Ni3Cr2V(PO4)6 (R3) / r²SCAN+U / net magnetic moment 0.1 μB/atom
CuAmW2O8 (P-1) / r2SCAN meta-GGA / net magnetic moment 0.0 μB/atom
cubic antiperovskite Ca3GeO / r2SCAN meta-GGA / net magnetic moment 0.0 μB/atom
Pb2NiPuO8 (Cmmm) / r²SCAN+U / net magnetic moment 0.0 μB/atom
Ni14PdCu (Amm2) / r2SCAN meta-GGA / net magnetic moment 0.6 μB/atom
Mg3B4F2 (P-3m1) / vdW-DF3-opt2 / net magnetic moment 0.0 μB/atom
Y2Sc5Ni2 (Cmce) / r2SCAN meta-GGA / net magnetic moment 0.2 μB/atom
β-lithium iron phosphate / r²SCAN+U / net magnetic moment 0.0 μB/atom; vs measured: LiFePO4 (orthorhombic olivine, Pnma): saturation moment per atom = 0.6286 μB (single crystal, in a saturating field, 5 K, pulsed-field magnetization)
C1b MnPtSb / r2SCAN meta-GGA / net magnetic moment 1.4 μB/atom; vs measured: saturation moment per atom = 1.38 μB
Sc3FeAg (P2_1/m) / r2SCAN meta-GGA / net magnetic moment 0.1 μB/atom
YNiO3 (yttrium nickelate) (Pnma), (001) surface plane, slab thickness = 5.1 Å / HSE06 hybrid DFT / net magnetic moment 0.2 μB/atom
LaTaSn (P4/nmm) / r2SCAN meta-GGA / net magnetic moment 0.2 μB/atom
Tl3La2US6 (C2/m) / r²SCAN+rVV10 / net magnetic moment 0.0 μB/atom
Pd3Sb (I4/mmm) / r2SCAN meta-GGA / net magnetic moment 0.0 μB/atom
Mg2Ti (P-3m1) / r2SCAN meta-GGA / net magnetic moment 0.0 μB/atom
TiNbMnRh (P4mm) / r2SCAN meta-GGA / net magnetic moment 0.0 μB/atom
Ca2LaNi3Pt6 (R-3m) / r2SCAN meta-GGA / net magnetic moment 0.1 μB/atom
CrRu2 (Cmmm), keeping the CrAu2 lattice / r2SCAN meta-GGA / net magnetic moment 0.0 μB/atom
HfV2Ni4As4 (Pm) / r2SCAN meta-GGA / net magnetic moment 0.0 μB/atom
SrCa4O5 (R-3m) / r2SCAN meta-GGA / net magnetic moment 0.0 μB/atom
C15b HfNi5 / r2SCAN meta-GGA / net magnetic moment 0.2 μB/atom
Zr2N2Te (P2_1/m) / r²SCAN+D4 / net magnetic moment 0.0 μB/atom
TiTaSi (Fmmm) / r2SCAN meta-GGA / net magnetic moment 0.0 μB/atom
VNiPt2 (P4/mmm) / r2SCAN meta-GGA / net magnetic moment 0.3 μB/atom
Sc2N (I41/amd) / r2SCAN meta-GGA / net magnetic moment 0.2 μB/atom
CsRbIrCl4Br2 (I-4m2), ε_biax = +2.4% in the (001) plane / AM05 / net magnetic moment 0.1 μB/atom
K3NpCl7 (Cm) / r²SCAN+U / net magnetic moment 0.3 μB/atom
Tl10Se4S (P4/n) / HSE06+D3 / net magnetic moment 0.0 μB/atom
Zr4Cu3Au (Pmm2) / r2SCAN meta-GGA / net magnetic moment 0.0 μB/atom
Ni9ZnGa2 (P4/mmm) / r2SCAN meta-GGA / net magnetic moment 0.3 μB/atom
NaAg2ZnBr6 (C2/c) / r²SCAN+rVV10 / net magnetic moment 0.1 μB/atom
Mg2HgTe3 (Cmc2_1) / r2SCAN meta-GGA / net magnetic moment 0.0 μB/atom